Computed values

[HSE06] Sn2Ba3P4 (space group P2_1/c, No. 14): computed bandgap = 1.34 eV
[r²SCAN+rVV10] SnSe (space group P6_3mc, No. 186), on the lattice of GeSe: computed bandgap = 0.00 eV; vs measured: unstrained SnSe (orthorhombic distorted rocksalt): band gap 0.9 eV
[r²SCAN] Sn2Pt5Y (space group Immm, No. 71) (remark: metallic, and in good metals electrons carry most of the heat): ratio of bulk modulus to shear modulus = 3.02, vl = 4.04 km/s, transverse acoustic velocity = 1.94 km/s, average acoustic velocity = 2.18 km/s, Debye temperature θD = 242 K, minimum lattice thermal conductivity κ_min = 0.62 W/(m·K)
[r²SCAN+rVV10] Ca8SrSb6 (space group R-3, No. 148): mean net atomic charge of Sr from Bader analysis = 1.41 e, mean net atomic charge of Ca from Bader analysis = 1.40 e, mean net atomic charge of Sb from Bader analysis = -2.10 e
[r²SCAN] KLiCdTe2 (space group P3m1): average κL at 300 K = 1.770 W/(m·K), κ_lat ⊥ c at 300 K = 2.155 W/(m·K), lattice thermal conductivity parallel to c (300 K) = 1.000 W/(m·K), average lattice thermal conductivity of the isotopically pure crystal at 300 K = 1.800 W/(m·K)
[r²SCAN] Y2MgAl (space group Fm-3m): plasma frequency = 3.07 eV, root-mean-square Fermi velocity = 4.04 ×10⁵ m/s, ρλ = 21.8 ×10⁻¹⁶ Ω m²
[r²SCAN] Re2W3Ta2 (space group I4/mmm, No. 139): K0 = 305 GPa
[r²SCAN] Na2AgNbS4 (space group I-42m): me* = 1.80 m_e
[r²SCAN] MoZr4C5 (space group R-3m, No. 166): atomic volume = 12.4 A^3/atom
[HSE06] P in place of Ge at the interface of PtGe2(100) on Ge(001), 1.55×10¹⁴ per cm² (remark: the Fermi level reaches a band edge; a lone dopant may differ; an idealized interface; the same calculation in r2SCAN failed its lab check): electron Schottky barrier height = 0.79 eV, Schottky barrier height for holes = -0.04 eV
[r²SCAN] Ni3PdSi4 (space group P21/m): orientation-averaged linear CTE (100 K) = 4.7 ppm/K, orientation-averaged linear CTE (200 K) = 8.5 ppm/K, orientation-averaged linear CTE (300 K) = 9.8 ppm/K, orientation-averaged linear CTE (400 K) = 10.4 ppm/K, orientation-averaged linear CTE (500 K) = 10.7 ppm/K, orientation-averaged linear CTE (700 K) = 11.0 ppm/K
[r²SCAN] Fe14ZnGe (space group Cmmm): density of states at the Fermi level = 0.47 per eV per atom
[r²SCAN] Zn3PtBa2 (space group Fmmm, No. 69): E_form = -0.45 eV/atom
[r²SCAN with HSE06 band edges] Al3InP4 (space group P-43m, No. 215), Al_In defect, in the growth that favours it most: formation energy ΔEf with the Fermi level at the center of the bandgap = -0.06 eV
[G0W0 with spin-orbit coupling] In3AgP2Te2 (space group P-4m2, No. 115): computed bandgap = 0.52 eV
[r²SCAN] AlB2-type TaB2 (space group P6/mmm, No. 191): density of states within about 0.4 eV of the Fermi energy = 0.328 states/eV per atom, orientationally averaged unscreened plasma frequency = 9.349 eV, intraband plasma frequency ωp (E ∥ ab) = 9.206 eV, ħω_p,c = 9.630 eV, direction-averaged ρλ = 5.725 10⁻¹⁶ Ω m², ρ0λ within the basal plane = 5.825 10⁻¹⁶ Ω m²
[r²SCAN] ZnMgSeS (space group R3m, No. 160), at 600 K: single-grain lattice thermal conductivity κl (a axis, 100 nm grain) = 5.6 W/(m·K), lattice thermal conductivity along the b axis within a single 100 nm grain = 5.6 W/(m·K), lattice contribution to the thermal conductivity along c within one grain of size 100 nm = 3.3 W/(m·K)
[r²SCAN] Al2BaGeS6 (space group P1, No. 1) (remark: signs depend on the cell's orientation): piezoelectric stress coefficient e31 = 0.09 C/m2, piezoelectric stress coefficient e32 = 0.01 C/m2, piezoelectric stress coefficient e33 = 0.42 C/m2, piezoelectric stress coefficient e34 = 0.21 C/m2, piezoelectric stress coefficient e35 = 0.03 C/m2, piezoelectric stress coefficient e36 = 0.16 C/m2
[r²SCAN+rVV10] C4H6N8S2 (space group P2_1/c, No. 14): atomic volume = 10.8 A^3/atom; vs measured: volume 11.70 Å³/atom (296 K, diffraction)
[r²SCAN] CeNi4PdH7 (space group F-43m): plasma frequency = 1.34 eV, root-mean-square Fermi velocity = 1.65 ×10⁵ m/s, ρλ = 72.2 ×10⁻¹⁶ Ω m², current spin polarization = -22 %
[r²SCAN+rVV10] Te2Se (space group P63mc), (11-20) surface, ending in Te2Se over Te2Se: surface formation energy = 0.43 J/m^2
[r²SCAN+rVV10] Mg2Al2Se3S2 (space group P-3m1), at 300 K: single-grain lattice thermal conductivity κl (a axis, 100 nm grain) = 7.7 W/(m·K), lattice thermal conductivity along the b axis within a single 100 nm grain = 7.7 W/(m·K), lattice contribution to the thermal conductivity along c within one grain of size 100 nm = 0.62 W/(m·K)
[r²SCAN] Bi2O3 (space group Fdd2, No. 43): average volume of bismuth atoms by Bader partitioning = 20.8 Å³, average volume of oxygen atoms by Bader partitioning = 15.6 Å³
[r²SCAN+rVV10] As2S3 (space group Pnma, No. 62): me* along b = 0.14 m_e, conduction-band effective mass along c = 0.89 m_e, electron effective mass me* along the a direction = 7.9 m_e